Computed values

1. C12H28Cd3N30O2 (C2, monoclinic): r2SCAN+rVV10 E above hull 77 meV atom⁻¹, cohesive energy of the solid 4.36 eV/atom, volumetric mass density 2.38 g/cc
2. InGaBP3 (Imm2, orthorhombic), using the InGaBAs3 cell parameters: LAK computed direct band gap 1.029 eV
3. Pd(IO3)2 (Pbca, orthorhombic), substitutional nitrogen on the oxygen site (N_O), Wyck. 8c, x/a = 0.12, y/b = 0.68, z/c = 0.61: HSE06 ε(+/0) − E_v 0.24 eV, E_c − ε(+/0) 2.61 eV, ε(0/-) − E_v 1.47 eV, E_c − ε(0/-) 1.38 eV
4. Sr3NiFe2O9 (P-3m1): r2SCAN+U density of states at the Fermi energy 0.22 per eV per atom
5. Sr3SnN (Pm-3m): r2SCAN+rVV10 (remark: without LO-TO splitting) ω_max(Γ) 241 cm^-1
6. Rb2Bi3 (Fmmm, orthorhombic): r2SCAN+rVV10 average volume per atom 42.2 A^3/atom
7. Cs2ZrAg2Po4 (C222, orthorhombic): r2SCAN+rVV10 electric field gradient V_zz at Cs -3.25 ×10²¹ V/m², EFG asymmetry (Cs) 0.33, Cs NQCC (absolute value) 0.270 MHz, max. NQR freq. (Cs) 0.057 MHz, electric field gradient V_zz at Zr -0.39 ×10²¹ V/m², EFG asymmetry (Zr) 0.18
8. WO3 (P6_322, hexagonal): r2SCAN average volume per atom 11.9 A^3/atom [experiment: WO3 (P21/c): volume = 13.22 Å³/atom (diffraction)]
9. CsK2Yb(PO4)2 (P-3m1, trigonal): r2SCAN magnetic moment per atom 0.07 μ_B/atom
10. ZnGeAsP (I2_12_12_1, orthorhombic): AMSET without the carriers' screening of phonons (r2SCAN's bands fitted to HSE06's, with spin-orbit coupling) maximum p-type power factor along the best axis at 600 K from AMSET 49.1 μW/(cm K²), electrical conductivity σ computed with AMSET for 10¹⁹ cm⁻³ hole doping at 600 K 144 S/cm, μ_p from AMSET at 600 K and 10¹⁹ holes/cm³ 90 cm² V⁻¹ s⁻¹
11. melt-quenched amorphous Si25.7Ti7.7O66.7: r2SCAN+rVV10 (remark: a learned potential made the glass) specific mass 2.45 g/cc
12. Ca2Ni2O5 (P4/mmm, tetragonal): PBEsol+DMFT max. long-lived d moment (PM state) 0.513 Bohr magnetons, largest instantaneous d-shell magnetic moment 1.340 Bohr magnetons, mass enhancement m*/m 2.911
13. Pd2CuZn3Al3 (P-62m): r2SCAN real dielectric function ε_1(633 nm) -12, ε″(633 nm) 24
14. ZrNiSn half-Heusler: HSE06 computed band gap 0.59 eV [experiment: band gap = 0.5 eV (half-Heusler, single crystal, angle-resolved photoemission spectroscopy)]
15. Fe7Pt (P4/mmm, tetragonal): r2SCAN magnetic moment per atom 2.47 μ_B/atom
16. Ti2PdAl3 (P6_3/mmc, hexagonal): r2SCAN nearest-neighbour Pd–Al distance 2.53 Å, Ti–Ti nearest-neighbor distance 2.92 Å
17. ScTe3 (P2_1/m, monoclinic), (001) face: vdW-DF-cx work function 5.12 eV
18. NaTlB2Br8 (R-3, rhombohedral): r2SCAN + SOC r2SCAN gap with SOC 4.23 eV
19. chalcopyrite AgInSe2 (I-42d, tetragonal), [110] axis strained uniaxially by -4.5%: PBEsol softest optical mode frequency at q = 0 (negative if unstable) 24.12 cm^-1
20. NaMg4V3O12 (I-42d, tetragonal): r2SCAN (remark: signs depend on the cell's orientation) ionic part of the EO coefficient r41 0.02 pm/V, ionic part of the EO coefficient r63 0.05 pm/V
21. c-Si, tellurium-gallium pair (Te_Si–Ga_Si): r2SCAN lowest total energy found for defects 3.85 Å apart minus that of the nearest pair in the +1 charge state 0.63 eV, lowest total energy found for defects 4.52 Å apart minus that of the nearest pair in the +1 charge state 0.72 eV, lowest total energy found for defects 5.45 Å apart minus that of the nearest pair in the +1 charge state 0.80 eV
22. La3Ti2N6 (I4/mmm, tetragonal): r2SCAN intensity reflection coefficient at 450 nm 28 %, intensity reflection coefficient at 550 nm 31 %, intensity reflection coefficient at 633 nm 32 %, intensity reflection coefficient at 650 nm 32 %
23. Sr2FeAlO6 (P4/mmm): r2SCAN+U product of resistivity and electron mean free path along the least favourable axis 39.9 ×10⁻¹⁶ Ω m², spin polarization P of the electric current 32 %
24. GeS2 (I-42d, tetragonal), substitutional antimony on the germanium site (Sb_Ge), at the chemical potential limit most favorable to the defect: r2SCAN with HSE06 band edges formation energy (E_F = E_g/2) 1.21 eV
25. CaRh2Ge2 (P4/nmm, tetragonal), neutral rhodium monovacancy (V_Rh) (5-fold site), 30 atoms per supercell: vdW-DF2 density of states within about 0.4 eV of the Fermi energy 0.458 states/eV per atom
26. 4H-SiC(000-1)–LaZn4 interface: r2SCAN with HSE06 band edges (remark: this method failed its lab check) φ_Bn 2.12 eV, φ_Bp 1.01 eV
27. Zr2S (P6_3/mmc, hexagonal), [0001] axis strained uniaxially by -0.75%: LDA softest optical mode frequency at q = 0 (negative if unstable) 78.19 cm^-1
28. SmTe2 (P4/nmm, tetragonal): r2SCAN + SOC (remark: The undoped crystal's own electrons and holes change the coefficient by 10 μV/K or more up to 10²⁰ per cm³ at 300 K, up to 10²¹ at 600 K and up to 10²¹ at 900 K, and the second set's often at heavier doping and lower temperature too. Those values hang on the overlap, and on giving electrons and holes the same relaxation time. r2SCAN can close a real gap) intrinsic σ/τ at 300 K 440 ×10¹⁸ per Ω m s, intrinsic σ/τ at 600 K 440 ×10¹⁸ per Ω m s, intrinsic σ/τ at 900 K 440 ×10¹⁸ per Ω m s
29. Zr4SnC2As (P-6m2, hexagonal): r2SCAN DOS at the Fermi level (SOC included) 0.25 per eV per atom
30. C24H32FeN8O4 (P-1): r2SCAN+rVV10 E above hull 206 meV atom⁻¹, cohesive energy of the solid 4.72 eV/atom, volumetric mass density 1.40 g/cc
31. Bi2CoTiO6 (Pm, monoclinic): HSE06 highest Co on-site moment magnitude within atom-centered spheres 2.52 Bohr magnetons
32. Ni3Ga2 (R-3m, rhombohedral): r2SCAN bulk modulus K 180 GPa